Calculated properties

Task: estimate the r²SCAN+rVV10 result for MgHgSe2 [Cm].
Answer: constant-volume heat capacity at 50 K 41.2 J/(mol K), constant-volume heat capacity at 100 K 68.0 J/(mol K), constant-volume heat capacity at 200 K 88.4 J/(mol K), constant-volume heat capacity at 298 K 94.4 J/(mol K), constant-volume heat capacity at 600 K 98.4 J/(mol K) and constant-volume heat capacity at 1000 K 99.2 J/(mol K)

Q: What does r²SCAN+U give for Th2S3-type Ti2O3?
A: The constant-volume heat capacity at 50 K is 4.0 J/(mol K), the constant-volume heat capacity at 100 K is 23.5 J/(mol K), the constant-volume heat capacity at 200 K is 67.5 J/(mol K), the constant-volume heat capacity at 298 K is 91.5 J/(mol K), the constant-volume heat capacity at 600 K is 115.0 J/(mol K) and the constant-volume heat capacity at 1000 K is 121.0 J/(mol K).
Experimentally, Ti2O3 (R-3c) has a heat capacity of 95.8 J/(mol K) (298.15 K).

Q: What does r²SCAN+U give for Ba4Mn3TiO12 [R-3m, No. 166]?
A: The constant-volume heat capacity at 50 K is 66 J/(mol K), the constant-volume heat capacity at 100 K is 166 J/(mol K), the constant-volume heat capacity at 200 K is 316 J/(mol K), the constant-volume heat capacity at 298 K is 394 J/(mol K), the constant-volume heat capacity at 600 K is 468 J/(mol K) and the constant-volume heat capacity at 1000 K is 486 J/(mol K).

Task: estimate the r²SCAN+rVV10 result for Bi2MnS4 [Fd-3m, No. 227].
Answer: constant-volume heat capacity at 50 K 59.5 J/(mol K), constant-volume heat capacity at 100 K 113.4 J/(mol K), constant-volume heat capacity at 200 K 153.3 J/(mol K), constant-volume heat capacity at 298 K 164.5 J/(mol K), constant-volume heat capacity at 600 K 172.2 J/(mol K) and constant-volume heat capacity at 1000 K 173.6 J/(mol K)

Task: estimate the DFT (r2SCAN) result for BaCuScS3 [Cmcm, No. 63].
Answer: constant-volume heat capacity at 50 K 39.0 J/(mol K), constant-volume heat capacity at 100 K 86.4 J/(mol K), constant-volume heat capacity at 200 K 126.6 J/(mol K), constant-volume heat capacity at 298 K 138.6 J/(mol K), constant-volume heat capacity at 600 K 147.0 J/(mol K) and constant-volume heat capacity at 1000 K 148.8 J/(mol K)

Q: What does DFT (r2SCAN) give for YbPdH3 [Pm-3m, No. 221]?
A: The constant-volume heat capacity at 50 K is 27.5 J/(mol K), the constant-volume heat capacity at 100 K is 43.0 J/(mol K), the constant-volume heat capacity at 200 K is 60.5 J/(mol K), the constant-volume heat capacity at 298 K is 76.5 J/(mol K), the constant-volume heat capacity at 600 K is 104.5 J/(mol K) and the constant-volume heat capacity at 1000 K is 116.0 J/(mol K).

Task: estimate the DFT (r2SCAN) result for Ti4GeSi3 [P21/m, No. 11].
Answer: constant-volume heat capacity at 50 K 16.8 J/(mol K), constant-volume heat capacity at 100 K 72.0 J/(mol K), constant-volume heat capacity at 200 K 144.0 J/(mol K), constant-volume heat capacity at 298 K 171.2 J/(mol K), constant-volume heat capacity at 600 K 192.0 J/(mol K) and constant-volume heat capacity at 1000 K 196.8 J/(mol K)

Task: estimate the DFT (r2SCAN) result for PdSeO4 [C2/c, No. 15].
Answer: constant-volume heat capacity at 50 K 22.8 J/(mol K), constant-volume heat capacity at 100 K 49.8 J/(mol K), constant-volume heat capacity at 200 K 87.0 J/(mol K), constant-volume heat capacity at 298 K 109.2 J/(mol K), constant-volume heat capacity at 600 K 135.6 J/(mol K) and constant-volume heat capacity at 1000 K 144.0 J/(mol K)

Q: What does DFT (r2SCAN) give for Zr9Mo4Co [P63/mmc]?
A: The constant-volume heat capacity at 50 K is 104 J/(mol K), the constant-volume heat capacity at 100 K is 237 J/(mol K), the constant-volume heat capacity at 200 K is 315 J/(mol K), the constant-volume heat capacity at 298 K is 333 J/(mol K), the constant-volume heat capacity at 600 K is 344 J/(mol K) and the constant-volume heat capacity at 1000 K is 347 J/(mol K).

Task: estimate the DFT (r2SCAN) result for Zn2Ge2AsP3 [C2, No. 5].
Answer: constant-volume heat capacity at 50 K 42.4 J/(mol K), constant-volume heat capacity at 100 K 96.8 J/(mol K), constant-volume heat capacity at 200 K 156.0 J/(mol K), constant-volume heat capacity at 298 K 177.6 J/(mol K), constant-volume heat capacity at 600 K 193.6 J/(mol K) and constant-volume heat capacity at 1000 K 197.6 J/(mol K)

Q: What does r²SCAN+rVV10 give for PbPo [Fm-3m, No. 225]?
A: The constant-volume heat capacity at 50 K is 39.4 J/(mol K), the constant-volume heat capacity at 100 K is 46.8 J/(mol K), the constant-volume heat capacity at 200 K is 49.0 J/(mol K), the constant-volume heat capacity at 298 K is 49.6 J/(mol K), the constant-volume heat capacity at 600 K is 49.8 J/(mol K) and the constant-volume heat capacity at 1000 K is 49.8 J/(mol K).

Q: What does DFT (r2SCAN) give for KBaB5O9 [P21/c, No. 14]?
A: The constant-volume heat capacity at 50 K is 43 J/(mol K), the constant-volume heat capacity at 100 K is 96 J/(mol K), the constant-volume heat capacity at 200 K is 168 J/(mol K), the constant-volume heat capacity at 298 K is 224 J/(mol K), the constant-volume heat capacity at 600 K is 322 J/(mol K) and the constant-volume heat capacity at 1000 K is 366 J/(mol K).

Task: estimate the DFT (r2SCAN) result for Ag4P2S7 [C2/c].
Answer: constant-volume heat capacity at 50 K 110 J/(mol K), constant-volume heat capacity at 100 K 185 J/(mol K), constant-volume heat capacity at 200 K 257 J/(mol K), constant-volume heat capacity at 298 K 287 J/(mol K), constant-volume heat capacity at 600 K 313 J/(mol K) and constant-volume heat capacity at 1000 K 320 J/(mol K)

Q: What does DFT (r2SCAN) give for pyrite-type PdN2 [Pa-3, No. 205]?
A: The constant-volume heat capacity at 50 K is 9.3 J/(mol K), the constant-volume heat capacity at 100 K is 24.9 J/(mol K), the constant-volume heat capacity at 200 K is 45.9 J/(mol K), the constant-volume heat capacity at 298 K is 55.5 J/(mol K), the constant-volume heat capacity at 600 K is 66.6 J/(mol K) and the constant-volume heat capacity at 1000 K is 71.1 J/(mol K).

Task: estimate the DFT (r2SCAN) result for AgIrF5 [C2/c, No. 15].
Answer: constant-volume heat capacity at 50 K 46.2 J/(mol K), constant-volume heat capacity at 100 K 84.7 J/(mol K), constant-volume heat capacity at 200 K 126.7 J/(mol K), constant-volume heat capacity at 298 K 146.3 J/(mol K), constant-volume heat capacity at 600 K 165.9 J/(mol K) and constant-volume heat capacity at 1000 K 171.5 J/(mol K)

Task: estimate the DFT (r2SCAN) result for BaRhAsO6 [P312, No. 149].
Answer: constant-volume heat capacity at 50 K 30.6 J/(mol K), constant-volume heat capacity at 100 K 68.4 J/(mol K), constant-volume heat capacity at 200 K 129.6 J/(mol K), constant-volume heat capacity at 298 K 166.5 J/(mol K), constant-volume heat capacity at 600 K 206.1 J/(mol K) and constant-volume heat capacity at 1000 K 217.8 J/(mol K)

Task: estimate the r²SCAN+U result for ZnCoSnO4 [Imma].
Answer: constant-volume heat capacity at 50 K 18.2 J/(mol K), constant-volume heat capacity at 100 K 53.2 J/(mol K), constant-volume heat capacity at 200 K 107.8 J/(mol K), constant-volume heat capacity at 298 K 135.8 J/(mol K), constant-volume heat capacity at 600 K 163.1 J/(mol K) and constant-volume heat capacity at 1000 K 170.1 J/(mol K)

Task: estimate the DFT (r2SCAN) result for Mg2GeO4 [Fd-3m].
Answer: constant-volume heat capacity at 50 K 5.6 J/(mol K), constant-volume heat capacity at 100 K 32.2 J/(mol K), constant-volume heat capacity at 200 K 88.9 J/(mol K), constant-volume heat capacity at 298 K 123.2 J/(mol K), constant-volume heat capacity at 600 K 158.2 J/(mol K) and constant-volume heat capacity at 1000 K 168.7 J/(mol K)

Q: What does r²SCAN+U give for InGaVF6 [P312, No. 149]?
A: The constant-volume heat capacity at 50 K is 53.1 J/(mol K), the constant-volume heat capacity at 100 K is 99.9 J/(mol K), the constant-volume heat capacity at 200 K is 163.8 J/(mol K), the constant-volume heat capacity at 298 K is 191.7 J/(mol K), the constant-volume heat capacity at 600 K is 215.1 J/(mol K) and the constant-volume heat capacity at 1000 K is 221.4 J/(mol K).

Q: What does DFT (r2SCAN) give for A15 Nb3Pt [Pm-3n, No. 223]?
A: The constant-volume heat capacity at 50 K is 36.4 J/(mol K), the constant-volume heat capacity at 100 K is 71.2 J/(mol K), the constant-volume heat capacity at 200 K is 90.8 J/(mol K), the constant-volume heat capacity at 298 K is 95.6 J/(mol K), the constant-volume heat capacity at 600 K is 98.8 J/(mol K) and the constant-volume heat capacity at 1000 K is 99.2 J/(mol K).

Q: What does DFT (r2SCAN) give for ZrGe2 [Cmcm, No. 63]?
A: The constant-volume heat capacity at 50 K is 17.4 J/(mol K), the constant-volume heat capacity at 100 K is 46.8 J/(mol K), the constant-volume heat capacity at 200 K is 65.7 J/(mol K), the constant-volume heat capacity at 298 K is 70.5 J/(mol K), the constant-volume heat capacity at 600 K is 73.8 J/(mol K) and the constant-volume heat capacity at 1000 K is 74.4 J/(mol K).

Q: What does DFT (r2SCAN) give for BaY2PdO5 [P4/mbm, No. 127]?
A: The constant-volume heat capacity at 50 K is 37.8 J/(mol K), the constant-volume heat capacity at 100 K is 95.4 J/(mol K), the constant-volume heat capacity at 200 K is 158.4 J/(mol K), the constant-volume heat capacity at 298 K is 186.3 J/(mol K), the constant-volume heat capacity at 600 K is 213.3 J/(mol K) and the constant-volume heat capacity at 1000 K is 220.5 J/(mol K).

Q: What does DFT (r2SCAN) give for UO2Cl2 [Pnma]?
A: The constant-volume heat capacity at 50 K is 34.0 J/(mol K), the constant-volume heat capacity at 100 K is 67.5 J/(mol K), the constant-volume heat capacity at 200 K is 95.5 J/(mol K), the constant-volume heat capacity at 298 K is 106.0 J/(mol K), the constant-volume heat capacity at 600 K is 118.0 J/(mol K) and the constant-volume heat capacity at 1000 K is 122.0 J/(mol K).
As measured, it has a heat capacity of 107.9 J/(mol K) (298.15 K, evaluated compilation).

Task: estimate the DFT (r2SCAN) result for TiFeRhAl [F-43m].
Answer: constant-volume heat capacity at 50 K 8.4 J/(mol K), constant-volume heat capacity at 100 K 38.8 J/(mol K), constant-volume heat capacity at 200 K 75.2 J/(mol K), constant-volume heat capacity at 298 K 87.6 J/(mol K), constant-volume heat capacity at 600 K 96.4 J/(mol K) and constant-volume heat capacity at 1000 K 98.4 J/(mol K)